Cd5TeSe4 (space group P3m1), Se vacancy, site 1a at 0 0 0.12 / r2SCAN+rVV10 with HSE06 band edges (remark: further charges may be stable) / zero-phonon line (ZPL) for hole capture at q = +1 0.68 eV / reorganisation energy λ for hole capture by a centre of charge +1 0.30 eV / average vibrational quantum for hole capture by a center of charge +1 9 meV / Huang–Rhys factor (lower bound) for hole capture in the +1 charge state 35.1 / classical energy barrier for hole capture by multiphonon emission at charge +1 0.12 eV / PL peak position for radiative hole capture by the +1 charge state 0.38 eV
chalcopyrite LiGaTe2 (space group I-42d, no. 122) / vdW-DF-cx / atomic volume 30 Å³ per atom
barium zirconium oxide BaZrO3 (space group I4/mcm, no. 140) / rigid-ion Morse (force field) (remark: doubtful) / atomic volume 15 Å³ per atom [measured: BaZrO3 (Pm-3m): volume = 14.73 Å³/atom (diffraction)]
Ca4NF5 (space group Immm, no. 71) / r2SCAN / Ca phonon band center 230 1/cm / N phonon band center 413 1/cm / F phonon band center 251 1/cm
Ca4Al2Sn5 intermetallic (space group P2/m, no. 10) / r2SCAN / resistivity × MFP, worst axis 42.4 ×10⁻¹⁶ Ω m²
ScAuZn intermetallic (space group Immm, no. 71) / r2SCAN / CIELAB lightness L* 76 / a* value 3 / CIELAB b* 1 / C* value in CIELAB color space 3
barium ruthenium phosphide BaRuP (space group P4/nmm, no. 129), (100) face, 4.0 Å film / r2SCAN+rVV10 / computed band-gap energy 0.0 eV
W2Mo6Cr intermetallic (space group P-3m1, no. 164) / r2SCAN / logarithmic volume derivative of the magnetic moment 9.08 / bulk modulus B 256 GPa
alpha-Al2O3, complex formed by hafnium replacing aluminum and silicon replacing aluminum / r2SCAN / metastable (2+/+) charge transition level above the VBM 5.20 eV / metastable (+/0) charge transition level above the VBM 4.14 eV / metastable (0/−) charge transition level above the VBM 6.93 eV / metastable (−/2−) charge transition level above the VBM 6.34 eV / metastable (2−/3−) charge transition level above the VBM 7.05 eV
calcium aluminum tantalum oxide Ca2AlTaO6 (space group Fm-3m, no. 225) / SG4 / K_0 188 GPa
NdZnSbO (space group P4/nmm, no. 129), at 600 K / r2SCAN / κ_L,a 2.1 W/m-K / b-direction phonon thermal conductivity k_ph 2.1 W/m-K / lattice part of the thermal conductivity along c 0.97 W/m-K
ordered In0.8Ga0.2P (space group I-4, no. 82) / PBEsol / second-order elastic constant C13 54.37 GPa / second-order elastic constant C33 101.5 GPa / second-order elastic constant C44 46.93 GPa / Poisson's ratio from the Hill-averaged bulk and shear moduli 0.283 / Vickers hardness H_V from an empirical formula 5.361 GPa / polycrystalline P-wave velocity 5.002 km/s